First-principles data

DFT-PBEsol predicts that TlK3Br4 (Pm-3m, cubic) has a mean electronic dielectric constant ε_∞ of 3.295, a linear CTE α_avg (300 K) of 38.32 10⁻⁶/K, a Gruneisen gamma at 300 K of 1.667, a constant-pressure heat capacity at 300 K of 208.00 J/(mol K), a third-law entropy at 298.15 K of 410.40 J/(mol K) and a mean long-wavelength refractive index of 1.815.
DFT-PBEsol predicts that Si2Se3S (C2, monoclinic) has a mean electronic dielectric constant ε_∞ of 6.491, a linear CTE α_avg (300 K) of 10.84 10⁻⁶/K, a Gruneisen gamma at 300 K of 0.495, a constant-pressure heat capacity at 300 K of 131.58 J/(mol K), a third-law entropy at 298.15 K of 185.40 J/(mol K) and a mean long-wavelength refractive index of 2.548.
DFT-PBEsol gives Be3MgO4 (Cm, monoclinic) a mean electronic dielectric constant ε_∞ of 3.125, a linear CTE α_avg (300 K) of 5.708 10⁻⁶/K, a Gruneisen gamma at 300 K of 1.001, a constant-pressure heat capacity at 300 K of 120.24 J/(mol K), a third-law entropy at 298.15 K of 80.16 J/(mol K) and a mean long-wavelength refractive index of 1.768.
DFT-PBEsol gives ZnMgK2F6 (Fm-3m, cubic) a mean electronic dielectric constant ε_∞ of 2.230, a linear CTE α_avg (300 K) of 17.51 10⁻⁶/K, a Gruneisen gamma at 300 K of 1.430, a constant-pressure heat capacity at 300 K of 225.8 J/(mol K), a third-law entropy at 298.15 K of 272.8 J/(mol K) and a mean long-wavelength refractive index of 1.493.
DFT-PBEsol gives SiC3O8 (C2, monoclinic) a mean electronic dielectric constant ε_∞ of 3.095, a linear CTE α_avg (300 K) of 7.229 10⁻⁶/K, a Gruneisen gamma at 300 K of 0.793, a constant-pressure heat capacity at 300 K of 152.5 J/(mol K), a third-law entropy at 298.15 K of 115.79 J/(mol K) and a mean long-wavelength refractive index of 1.759.
DFT-PBEsol gives Lu2AsPO8 (I-4m2, tetragonal) a mean electronic dielectric constant ε_∞ of 3.561, a linear CTE α_avg (300 K) of 4.325 10⁻⁶/K, a linear thermal expansivity normal to the c-axis at 300 K of 3.788 10⁻⁶/K, an α_c at 300 K of 5.399 10⁻⁶/K, a Gruneisen gamma at 300 K of 0.780 and a constant-pressure heat capacity at 300 K of 213.0 J/(mol K).
DFT-PBEsol predicts that Ga4S4TeSe (Imm2, orthorhombic) has a mean electronic dielectric constant ε_∞ of 6.165, a constant-pressure heat capacity at 300 K of 228.1 J/(mol K), a third-law entropy at 298.15 K of 334.2 J/(mol K) and a mean long-wavelength refractive index of 2.483.
When Y3GaO6 (Cmc21) is measured, the linear thermal expansion coefficient is 10.7 10⁻⁶/K (polycrystal, 69.98% dense, 295 to 1273 K, dilatometry). DFT-PBEsol gives Y3GaO6 (R3) a mean electronic dielectric constant ε_∞ of 4.359, a linear CTE α_avg (300 K) of 6.623 10⁻⁶/K, a Gruneisen gamma at 300 K of 1.115, a constant-pressure heat capacity at 300 K of 203.9 J/(mol K), a third-law entropy at 298.15 K of 206.4 J/(mol K) and a mean long-wavelength refractive index of 2.088.
DFT-PBEsol gives GaB3N4 (Cm, monoclinic) a mean electronic dielectric constant ε_∞ of 5.055, a linear CTE α_avg (300 K) of 3.175 10⁻⁶/K, a Gruneisen gamma at 300 K of 1.068, a constant-pressure heat capacity at 300 K of 93.52 J/(mol K), a third-law entropy at 298.15 K of 56.568 J/(mol K) and a mean long-wavelength refractive index of 2.248.
DFT-PBEsol predicts that SnMg2SiP4 (I-4, tetragonal) has a mean electronic dielectric constant ε_∞ of 9.150, a linear CTE α_avg (300 K) of 2.964 10⁻⁶/K, a Gruneisen gamma at 300 K of 0.382, a constant-pressure heat capacity at 300 K of 172.56 J/(mol K), a third-law entropy at 298.15 K of 207.44 J/(mol K) and a mean long-wavelength refractive index of 3.025.
DFT-PBEsol predicts that TiMg2GeO6 (R3, rhombohedral) has a mean electronic dielectric constant ε_∞ of 4.295, a linear CTE α_avg (300 K) of 7.902 10⁻⁶/K, a Gruneisen gamma at 300 K of 1.357, a constant-pressure heat capacity at 300 K of 184.6 J/(mol K), a third-law entropy at 298.15 K of 149.3 J/(mol K) and a mean long-wavelength refractive index of 2.072.
DFT-PBEsol gives Sr2H3F (Pn-3m, cubic) a mean electronic dielectric constant ε_∞ of 3.473, a linear CTE α_avg (300 K) of 14.85 10⁻⁶/K, a Gruneisen gamma at 300 K of 1.265, a constant-pressure heat capacity at 300 K of 96.84 J/(mol K), a third-law entropy at 298.15 K of 113.22 J/(mol K) and a mean long-wavelength refractive index of 1.864.